[GGA-PBEsol] GaBP₂ (P3m1, #156): density = 3.800 g/cm³, mean distance to the nearest neighbour = 2.074 Å, lattice constant a = 3.489 Å, lattice constant c = 5.906 Å, mean distance from the B site to its 4 nearest neighbours = 2.071 Å
[r2SCAN+rVV10] ordered Cs₀.₅Li₀.₅BeAs (P3̄m1, #164): density = 4.19 g/cm³, cohesive energy = 3.23 eV/atom
[GGA-PBE] K₂NiPdF₆ (Fm3̄m, #225): density = 4.04 g/cm³, energy above competing phases = 31 meV/atom, cohesive energy = 3.74 eV/atom
[r²SCAN] Pa₂Co (I4/mcm, #140): density = 14.56 g/cm³, energy above competing phases = 21 meV/atom, cohesive energy = 5.96 eV/atom, states at Fermi level = 1.21 per eV per atom
[r²SCAN] LiC (Immm, #71): density = 1.35 g/cm³, cohesive energy = 4.67 eV/atom [experiment: density = 1.3 g/cm³ (orthorhombic)]
[r2SCAN+rVV10] Tl₃YI₆ (R3, #146): density = 5.42 g/cm³, energy above competing phases = 52 meV/atom, cohesive energy = 3.06 eV/atom
[r2SCAN+rVV10] RbCeTe₂ (R3̄m, #166): density = 5.02 g/cm³, energy above competing phases = -128 meV/atom, cohesive energy = 4.21 eV/atom
[GGA-PBEsol] HfPtSi (Pnma, #62): density = 14.12 g/cm³, mean distance to the nearest neighbour = 2.546 Å, lattice constant a = 6.519 Å, lattice constant b = 3.867 Å, lattice constant c = 7.496 Å, mean distance from the Pt site to its 12 nearest neighbours = 2.808 Å [experiment: a = 6.544, b = 3.88, c = 7.5 Å (X-ray diffraction, on the paper's own axes)]
[r²SCAN] Na₃VS₄ (I4̄3m, #217): density = 2.37 g/cm³, cohesive energy = 3.68 eV/atom
[GGA-PBE] La2Ir5B4 (Fmmm): density = 13.23 g/cm³, energy above competing phases = -32 meV/atom, cohesive energy = 7.09 eV/atom, states at Fermi level = 0.29 per eV per atom
[r2SCAN+rVV10] Li₃HSe (P6₃/mmc, #194): density = 2.75 g/cm³, energy above competing phases = 57 meV/atom, cohesive energy = 2.97 eV/atom
[r²SCAN] Ti₃Fe₃C (P4/mmm, #123): density = 6.14 g/cm³, energy above competing phases = 161 meV/atom, cohesive energy = 5.40 eV/atom, states at Fermi level = 0.46 per eV per atom
[r²SCAN] Mn₆CoB₆ (Cmmm, #65): density = 6.68 g/cm³, energy above competing phases = 23 meV/atom, cohesive energy = 5.14 eV/atom, states at Fermi level = 0.34 per eV per atom
[GGA-PBEsol] ScYAl₂N₄ (P4mm, #99): density = 4.638 g/cm³, mean distance to the nearest neighbour = 1.995 Å, lattice constant a = 3.197 Å, lattice constant c = 8.543 Å, mean distance from the Y site to its 6 nearest neighbours = 2.287 Å
[r²SCAN] MgIr₄Al₃ (P4/mmm, #123): density = 13.31 g/cm³, energy above competing phases = -5 meV/atom, cohesive energy = 6.07 eV/atom, states at Fermi level = 0.14 per eV per atom
[GGA-PBE] ordered Mg₀.₆₂₅Hg₀.₃₇₅ (P6₃/mcm, #193): density = 6.73 g/cm³, energy above competing phases = -1 meV/atom, cohesive energy = 1.22 eV/atom, states at Fermi level = 0.29 per eV per atom
[r²SCAN] CsMg₂F₅ (Imma, #74): density = 3.58 g/cm³, energy above competing phases = 151 meV/atom, cohesive energy = 4.54 eV/atom
[GGA-PBE] GaCrS₂ (R3̄m, #166): density = 4.19 g/cm³, energy above competing phases = 148 meV/atom, cohesive energy = 3.71 eV/atom, states at Fermi level = 0.22 per eV per atom
[r2SCAN+rVV10] Si₃(BO₃)₄ (I4̄3d, #220): density = 2.08 g/cm³, energy above competing phases = 50 meV/atom, cohesive energy = 6.64 eV/atom
[r²SCAN] GaBO₃ (P6₃22, #182): density = 4.90 g/cm³, cohesive energy = 5.77 eV/atom
[r2SCAN+rVV10] CeWO₃N (Cc, #9): density = 7.73 g/cm³, energy above competing phases = 61 meV/atom, cohesive energy = 6.88 eV/atom
[r²SCAN] Th₆ZrAu₃ (P6₃mc, #186), spin-paired calculation: density = 12.07 g/cm³, cohesive energy = 5.52 eV/atom, states at Fermi level = 1.056 per eV per atom
[r2SCAN+rVV10] Na₂PdBr₆ (C2/m, #12): density = 4.07 g/cm³, cohesive energy = 2.61 eV/atom
[r²SCAN] U₂WC₃ (P3̄m1, #164): density = 14.73 g/cm³, energy above competing phases = 117 meV/atom, cohesive energy = 7.18 eV/atom, states at Fermi level = 0.70 per eV per atom